Cr4AgBiO14 (I4, Z = 2, diffraction) | experimental | unit cell volume 586.7 Å³
Al5C3N (E9_4, P63mc, 18 atoms per cell) | experimental | unit cell volume 200.8 Å³
ZnS (sphalerite, F-43m, 8 atoms per cell, 298 K) | experimental | unit cell volume 158.3 Å³
LaNi2P2 (I4/mmm, 10 atoms per cell, diffraction) | experimental | unit cell volume 154.7 Å³
CdS (hexagonal, P63mc, 4 atoms per cell, 300 K) | experimental | unit cell volume 99.47 Å³
C10H7N3S2 (P21/m, Z = 2, diffraction) | experimental | unit cell volume 524.1 Å³
ScPO4 (zircon, I41/amd, Z = 4) | experimental | unit cell volume 250.3 Å³
Pu2C3 (I-43d, Z = 8, in equilibrium with PuC0.87) | experimental | unit cell volume 536.6 Å³